Calculated properties

crystal	symmetry	system	functional	remark	result	measured
a-Li20Ta20O60 (at.%)	-	-	r²SCAN+rVV10	a learned potential made the glass	mass density ρ_m 6.44 g/cm^3	-
alpha-AlF3	R-3c	-	r²SCAN	-	hull distance 0.0 meV per atom; cohesive energy 5.43 eV/atom; crystallographic density D_x 3.24 g/cm^3	cohesive energy 2067.5 kJ/mol (298.15 K, enthalpy of atomisation at 298 K), density 3.1 g/cm³ (trigonal)
amorphous Ge25Si8Se53Te14	-	-	r²SCAN+rVV10	a learned potential made the glass; this method failed its lab check; its conductivities tend to be low	vibrational thermal conductivity at 600 K in the Allen–Feldman model 0.144 W/(m K)	-
bismuth nickel iridium oxide BiNiIrO6	P4_2nm	at 600 K	r²SCAN+U	-	κ_lat (a axis) 5.0 W/(m K); LTC along the b-axis 5.0 W/(m K); lattice thermal conductivity along the c axis 5.5 W/(m K)	-
NiCuSn	I4/mmm	-	DFT-LDA	-	wavenumber of the lowest-lying optical phonon at the Brillouin zone centre (negative if imaginary) 100.8 cm^-1	-
TiSi2(010) (Cmcm) on a cubic MgAu(110) substrate	-	-	r²SCAN+rVV10	-	work of separation 2.13 J/m2; minimum atom–atom distance between film and substrate 2.49 Å; Φ(TiSi2) − Φ(MgAu) -0.28 eV	-
barium titanium tin oxide Ba3TiSn2O9	P-3m1	-	r²SCAN	-	root-mean-square displacement of barium along the c axis at 298 K 0.072 Å; Ba RMS displacement ⊥ c at 298 K 0.072 Å; root-mean-square displacement of titanium along the c axis at 298 K 0.062 Å; Ti RMS displacement ⊥ c at 298 K 0.061 Å; root-mean-square displacement of tin along the c axis at 298 K 0.049 Å; Sn RMS displacement ⊥ c at 298 K 0.050 Å	-
scandium hafnium arsenide Sc2HfAs2	P4/mbm	-	r²SCAN	-	unscreened Drude plasma energy 2.54 eV; smallest eigenvalue of the unscreened plasma frequency tensor 2.28 eV; lowest volume plasmon energy E_p 18.03 eV; fraction of incident sunlight absorbed by an opaque specimen 53 %; luminous transmittance T_lum for a 10 nm thin film 28 %; hyperbolic bandwidth 0.00 eV	-
Y-Al compound Y8Al	I4/mmm	-	r²SCAN	-	logarithmic volume derivative of the magnetic moment 1.50; K 40.6 GPa	-
Y-Ru-Al compound YRuAl	P-6m2	on the lattice of YRuGa	r²SCAN+SOC	-	DOS within ~0.2 eV of E_F 0.593 states/eV per atom; mean magnitude of the group velocity on the Fermi surface 5.059 10⁵ m/s	-
Cu3 S2 Te2 V1	Cmm2	at 600 K	r²SCAN	-	third- to second-order force ratio F_3/F_2 in percent at classical thermal displacements 28; four-phonon percentage of the total scattering rate of heat-carrying phonons 21; percentage of lattice thermal conductivity from wave-like tunnelling 2	-
francium sodium phosphide FrNa2P	Pmmn	-	HSE	-	computed electronic band gap 0.65 eV	-
Lu1 O14 P5	C2/c	-	r²SCAN	-	average volume per atom 12.6 Å³/atom	volume 12.52 Å³/atom (298 K, diffraction)
copper ruthenium oxide Cu3RuO4	P-1	-	r²SCAN	-	crystallographic density D_x 6.41 g/cm^3; E_compound − E_competing phases 25 meV per atom; cohesive energy 4.48 eV/atom; N(E_F) 0.23 per eV per atom	-
Al1 Ga1 Mg1 Se1 Te3	P1	-	r²SCAN+rVV10	-	conduction-band density-of-states effective mass 0.39 mₑ; conduction band effective density of states N_c at 300 K 6.2e+18 cm^-3; splitting between the lowest and second-lowest conduction bands 0.71 eV; hole eff. mass 0.91 mₑ; m_dh* 3.4 mₑ; effective density of states for holes at T = 300 K 1.6e+20 cm^-3	-
rock-salt PbTe	-	-	r²SCAN+rVV10	-	mean linear CTE at 300 K 20.0 ppm/°C; mode-averaged Grüneisen parameter ⟨γ⟩ at T = 300 K 2.22; thermal pressure slope α_V·K_T at 300 K 2.7 MPa/K; zero-point lattice expansion ΔV/V 0.30 % of volume; mean atomic volume V_at (T = 300 K) 34.83 Å³/atom; ρ(300 K) 7.98 g/cm^3	linear thermal expansion coefficient 19.8 10⁻⁶/K (298 K), Grüneisen parameter 2.03 (rocksalt, X-ray diffraction), volume 33.73 Å³/atom (diffraction), density 8.164 g/cm³ (altaite, 293 K)
Zn3STe2	Imm2	-	Stillinger-Weber (force field)	-	VRH shear modulus G 31.93 GPa; Young's modulus E in the Hill approximation 85.00 GPa; Poisson's ratio ν_H in the Hill approximation 0.331; polycrystalline P-wave velocity 4.902 km s⁻¹; transverse sound velocity v_t of the polycrystalline aggregate 2.464 km s⁻¹; θ_D^el 279.7 K	-
titanium vanadium antimonide Ti2VSb	P4_2/mmc	-	r²SCAN	-	unscreened plasma frequency 2.40 eV; rms Fermi velocity ⟨v_F²⟩^(1/2) 1.87 ×10⁵ m/s; ρλ 17.3 ×10⁻¹⁶ Ω m²; min. plasma freq. 2.31 eV; ħω_p (max) 2.45 eV; resistivity–mean free path product along the best axis 17.0 ×10⁻¹⁶ Ω m²	-
Nd-Ga compound NdGa2	P6/mmm	-	r²SCAN	-	Nd 5d orbital occupancy per atom 2.0; centre of gravity of the occupied Nd 5d states with respect to the Fermi energy -1.78 eV; Ga 4s orbital occupancy per atom 1.0; centre of gravity of the occupied Ga 4s states with respect to the Fermi energy -6.90 eV; Ga 4p orbital occupancy per atom 2.3; centre of gravity of the occupied Ga 4p states with respect to the Fermi energy -2.47 eV	-
amorphous Ge34As30Te22Se14	-	-	r²SCAN+rVV10	a learned potential made the glass; this method failed its lab check; its conductivities tend to be low	vibrational thermal conductivity at 100 K in the Allen–Feldman model 0.150 W/(m K); vibrational thermal conductivity at 150 K in the Allen–Feldman model 0.159 W/(m K); vibrational thermal conductivity at 200 K in the Allen–Feldman model 0.163 W/(m K); vibrational thermal conductivity at 250 K in the Allen–Feldman model 0.165 W/(m K); vibrational thermal conductivity at 400 K in the Allen–Feldman model 0.167 W/(m K); vibrational thermal conductivity at 500 K in the Allen–Feldman model 0.167 W/(m K)	-
Pr-Co-Al compound Pr2Co2Al	C2/c	-	r²SCAN	-	cobalt electric field gradient (V_zz) 1.48 ×10²¹ V/m²; Co-site field-gradient asymmetry parameter 0.76; magnitude of e²qQ/h at the Co site 15.0 MHz; position of the highest-frequency peak in the cobalt NQR spectrum 3.02 MHz; aluminum electric field gradient (V_zz) -1.36 ×10²¹ V/m²; Al-site field-gradient asymmetry parameter 0.42	-
La2Ni4Zn5	Fmmm	-	r²SCAN	-	density of states at the Fermi level 0.51 per eV per atom	-
La-In-Sn compound La3InSn6	Cmmm	-	r²SCAN	-	imaginary part of the dielectric constant due to interband transitions at 3 eV 13; imaginary part of the dielectric constant due to interband transitions at 5 eV 7.8	-
indium gallium arsenide InGa2As3	Cc	at 300 K	r²SCAN+rVV10	-	intragrain lattice thermal conductivity along a for a grain size of 100 nm 6.8 W/(m K); lattice contribution to the thermal conductivity along b within one grain of size 100 nm 5.8 W/(m K); c-axis κ_ph within one 100 nm crystallite 6.5 W/(m K)	-